Formula & Symmetry & System & expt. & Method & Remark & Result \\
\hline
Mg$_3$VO$_4$ & Pm$\bar{3}$m & - & - & r²SCAN+U & - & V$_{zz}$(Mg) -0.066 ×10²¹ V/m²; asymmetry parameter of the electric field gradient at Mg 0.00; Mg NQCC (absolute value) 0.317 MHz; highest NQR transition frequency for Mg 0.095 MHz; V$_{zz}$(V) 0.00 ×10²¹ V/m² \\
AuAl5S8 & F-43m & - & - & DFT-r2SCAN & - & convex hull distance ΔE$_{hull}$ 51 meV per atom; cohesive energy E$_c$ 4.30 eV per atom; crystal density 3.79 g/cm^3; E$_{form}$ (SOC) -1.083 eV per atom \\
ScAlTe$_3$ & Imm2 & (1,1) superlattice & - & DFT-r2SCAN & doubtful & directionally averaged hole effective mass (harmonic mean) 4.157 mₑ \\
hexagonal ZnIn2S4 & P-3m1 & - & ZnIn2S4 (R3m): refractive index 2.5 (single crystal, at 480 nm, interference fringes at 10 micrometre wavelength); ZnIn2S4 (layered): electronic permittivity 6 (in the basal plane, 300 K, infrared) & DFT-HSE06 & - & high-frequency dielectric constant 5.68; index of refraction (n) 2.38; Δn 0.117; sub-gap reflectivity R 0.167; high-frequency polarizability α$_∞$ 23.5 Å³ per formula unit \\
Sr$_2$TeF$_2$ & I4/mmm & holes & - & r²SCAN+SOC & - & Seebeck coefficient S at T = 600 K and doping concentration 1e+18 cm⁻³ 748 uV/K; Seebeck coefficient S at T = 600 K and doping concentration 1e+19 cm⁻³ 550 uV/K; Seebeck coefficient S at T = 600 K and doping concentration 1e+20 cm⁻³ 352 uV/K; Seebeck coefficient S at T = 600 K and doping concentration 1e+21 cm⁻³ 157 uV/K \\
Sr$_6$SSe$_3$Te$_2$ & C2/m & - & - & r²SCAN+rVV10 & doubtful: it includes the strain energy of another functional's geometry & enthalpy of formation -2.3 eV per atom \\
RbCu$_2$TaSe$_4$ & Ama2 & - & - & r²SCAN+rVV10 & - & effective mass of holes in the a direction 0.61 mₑ; hole effective mass along the c axis 2.8 mₑ; effective hole mass parallel to b 2.9 mₑ \\
MgHf2C & R3m & B substituting for C, 1 in 7 & - & DFT-HSE06 & - & electronic density of states near the Fermi level (within about 0.4 eV) 0.496 states/eV per atom \\
Ti$_2$TaZn$_3$ & P4/mmm & - & - & DFT-r2SCAN & - & real part of the relative permittivity at 633 nm 1.6; imaginary relative permittivity (2nk) at 633 nm 18 \\
C6H3Ag2ClO4S & P21/c & - & - & r²SCAN+rVV10 & - & m$_e$* 1.60 mₑ \\
HgBeS$_2$ & I$\bar{4}$2d & nickel replacing mercury & - & r²SCAN with HSE06 band edges & further charges may be stable & ε(0/+1) − E$_v$ 0.25 eV; E$_c$ − ε(0/+1) 2.25 eV; ε(-1/0) − E$_v$ 1.92 eV; E$_c$ − ε(-1/0) 0.58 eV \\
Sc$_2$NiIn$_2$Sn$_4$ & Cmmm & - & - & DFT-r2SCAN & - & DOS(E$_F$) 0.44 per eV per atom \\
Er5Pt3 & P63/mcm & - & - & DFT-r2SCAN & 4f levels left out & calculated band gap E$_g$ 0.0 eV \\
RhAu$_4$Zn$_5$ & P4/mmm & - & - & DFT-r2SCAN & - & interband contribution to ε$_2$ at 3 eV 7.7; interband contribution to ε$_2$ at 5 eV 5.0 \\
Na$_2$PbNiF$_8$ & Cmmm & - & - & r²SCAN+U shifted to the HSE06 gap & - & n(0) 1.51; high-frequency dielectric constant 2.29; real part of the complex refractive index at 589 nm 1.54; optical birefringence (λ → ∞) 0.085; 589 nm birefringence 0.105; Abbe number 22 \\
Ba$_2$Ag$_4$Ga$_3$Sn & P$\bar{4}$m2 & - & - & DFT-r2SCAN & - & Ba 5p PDOS per atom integrated over occupied states 6.0; occupied Ba 5p band centre relative to E$_F$ -13.67 eV; Ag 4d PDOS per atom integrated over occupied states 9.8; occupied Ag 4d band centre relative to E$_F$ -5.12 eV; Ga 4s PDOS per atom integrated over occupied states 1.5; occupied Ga 4s band centre relative to E$_F$ -6.02 eV \\
Ti$_6$RhAl$_2$ & P$\bar{6}$2m & - & - & DFT-r2SCAN & - & crystal density 4.92 g/cm^3 \\
Ba$_3$HfF$_{10}$ & Cmcm & oxygen replacing fluorine, 8g site at (0.16, 0.6, 0.25) & - & r²SCAN with HSE06 band edges & - & 300 K emission peak width (FWHM) for capture of a CBM electron by the 0 charge state 0.85 eV \\
ScRuIn & I4mm & - & - & DFT-r2SCAN & - & average volume of scandium atoms by Bader partitioning 10.8 Å3; average volume of ruthenium atoms by Bader partitioning 22.7 Å3; average volume of indium atoms by Bader partitioning 20.8 Å3 \\
Y$_8$P$_3$Te$_4$S & R$\bar{3}$m & - & - & r²SCAN+rVV10 & - & enthalpy of formation -1.9 eV per atom \\
ordered Sr$_{0.5}$Ca$_{0.5}$CdO$_2$ & Cmmm & - & - & DFT-r2SCAN & - & minimum calcium–oxygen bond distance d$_{min}$ 2.35 Å; minimum cadmium–oxygen bond distance d$_{min}$ 2.41 Å; minimum strontium–oxygen bond distance d$_{min}$ 2.47 Å \\
CdZn3Te4 & P-43m & (210) surface, ending in half a plane of CdZn over Te, from the bulk band edges & - & r²SCAN+rVV10 & - & surface ionization energy 5.4 eV \\
LaCu$_2$Zn & R3m & - & - & DFT-r2SCAN & - & interband contribution to ε$_2$ at 3 eV 8.5; interband contribution to ε$_2$ at 5 eV 8.1 \\
digold trioxide & Fdd2 & - & - & DFT-HSE06 & - & calculated minimum direct band gap 2.81 eV \\